First-principles data

* Ti5C3O2 (R-3m): r2SCAN cell volume per atom 10.1 Å³ per atom
* yttrium pentaphosphate (Pnma): r2SCAN cell volume per atom 12.5 Å³ per atom; vs expt.: volume 12.38 Å³/atom (296 K, diffraction)
* Hf11Ga5O22 (Pc), spin-unpolarized: r2SCAN cell volume per atom 12.5 Å³ per atom
* A15 PtCr3: SevenNet-0 (machine-learned potential) cell volume per atom 12.8 Å³ per atom; vs expt.: volume 13.03 Å³/atom (diffraction)
* In16O23 (P1), spin-unpolarized: r2SCAN cell volume per atom 13.4 Å³ per atom
* Zn11PtCa (C2/m): r2SCAN cell volume per atom 15.5 Å³ per atom
* Ru4Bi3YO14 (R-3m): r2SCAN cell volume per atom 12.4 Å³ per atom
* Ru2La4Cl (R-3m): r2SCAN+rVV10 cell volume per atom 28.7 Å³ per atom
* Cu3PtLa4 (Pmm2): r2SCAN cell volume per atom 25.2 Å³ per atom
* MoBaO3 (C2221): r2SCAN+U cell volume per atom 14.4 Å³ per atom
* W3V3B4 (Amm2): r2SCAN cell volume per atom 10.6 Å³ per atom
* Mn3B4 (Immm): PBE0 cell volume per atom 8.8 Å³ per atom; vs expt.: volume 8.24 Å³/atom (diffraction)